DFT results

r2SCAN+rVV10 run on SiP2O7 [P63/m] finished: formation energy per atom = -2.5 eV/atom
r2SCAN run on PrCrGe3 [P6_3/mmc] finished: atomic volume = 19 Å³ per atom; vs measured: volume = 18.63 Å³/atom (295 K, diffraction)
r2SCAN run on Y3AuAl3 [C2/m] finished: shear elastic modulus = 43.4 GPa, Young modulus = 110 GPa, transverse contraction ratio = 0.26, ρ_calc = 5.51 g/cm3, bulk modulus of elasticity = 77.3 GPa, Ranganathan–Ostoja-Starzewski anisotropy index = 0.19
r2SCAN+rVV10 run on C26H24N6O4 [P-1] finished: energy above the convex hull = 229 meV per atom, E_coh = 5.07 eV/atom, ρ_calc = 1.47 g/cm3
r2SCAN+U run on Cs2NaMnF6 [I4/mmm] finished: Cs-projected ⟨ωph⟩ = 78 1/cm, Na-projected ⟨ωph⟩ = 160 1/cm, Mn-projected ⟨ωph⟩ = 295 1/cm, F-projected ⟨ωph⟩ = 248 1/cm
r2SCAN+rVV10 with HSE06 band edges run on In(101)/β-gallia-type Ga2O3(010) interface finished: Schottky barrier height for electrons = 0.980 eV
r2SCAN run on SrAgPuS3 [Cmcm] finished: a-axis electron effective mass = 4.4 m0, electron mass parallel to the c-axis = 29 m0
r2SCAN run on Rh2O3(III)-type In2O3 finished: static relative permittivity = 13
r2SCAN run on Mo4Si [R-3c] finished: atomic volume = 15 Å³ per atom
r2SCAN run on Sr3Pd3Sb [Cmcm] finished: ħω_p (intraband, unscreened) = 2.59 eV, smallest principal Drude plasma energy ħω_p = 1.75 eV, ħω of the lowest plasmon = 10.18 eV, αs (opaque sample) = 49 %, visible transmittance T_vis at a film thickness of 10 nm = 37 %, bandwidth of hyperbolic dispersion = 0.00 eV
r2SCAN run on PdCu2Au9 [P4/mmm] finished: computed band gap with SOC = 0.00 eV
r2SCAN + SOC run on YNbPd2Sn2 [Pmn2_1], electron transport (remark: The undoped crystal's own electrons and holes change the coefficient by 10 μV/K or more up to 10¹⁹ per cm³ at 600 K and up to 10²⁰ at 900 K, and the second set's often at heavier doping and lower temperature too. Those values hang on the gap, and on giving electrons and holes the same relaxation time. HSE06 gives these bands a gap of 0.54 eV) finished: Seebeck coefficient α for a doping density of 1e+18/cm³ at 600 K = -191 μV K⁻¹, Seebeck coefficient α for a doping density of 1e+19/cm³ at 600 K = -403 μV K⁻¹, Seebeck coefficient α for a doping density of 1e+20/cm³ at 600 K = -254 μV K⁻¹, Seebeck coefficient α for a doping density of 1e+21/cm³ at 600 K = -101 μV K⁻¹
HSE06 + SOC run on Hg0.25Mg0.75Se0.6875Te0.3125/In0.1875Al0.8125As0.375Sb0.625 grown on GaSb(110) (remark: this method failed a lab check: barrier for electrons) finished: electron barrier from Hg0.25Mg0.75Se0.6875Te0.3125 into In0.1875Al0.8125As0.375Sb0.625 = 0.596 eV
r2SCAN+rVV10 run on In10IrS10 [Pbam] finished: Fermi-level DOS projected onto In 5s orbitals (per eV per In atom) = 0.027, Fermi-level DOS projected onto In 5p orbitals (per eV per In atom) = 0.025, Fermi-level DOS projected onto Ir 5d orbitals (per eV per Ir atom) = 0.012, Fermi-level DOS projected onto S 3p orbitals (per eV per S atom) = 0.038
r2SCAN run on LaPt2Ga3 [Cmcm] finished: ħω_p (intraband, unscreened) = 3.54 eV, smallest principal Drude plasma energy ħω_p = 2.87 eV, ħω of the lowest plasmon = 13.46 eV, plasmonic figure of merit −ε′/ε″ at 633 nm = 0.09, αs (opaque sample) = 45 %, visible transmittance T_vis at a film thickness of 10 nm = 25 %
r2SCAN run on Sc2Ru3Al [P63/mmc] finished: n(Sc 3d) per atom summed over filled states = 1.8, Sc 3d-band center vs. EF (occupied states) = -1.88 eV, n(Ru 4d) per atom summed over filled states = 7.4, Ru 4d-band center vs. EF (occupied states) = -2.58 eV, n(Al 3p) per atom summed over filled states = 2.2, Al 3p-band center vs. EF (occupied states) = -3.21 eV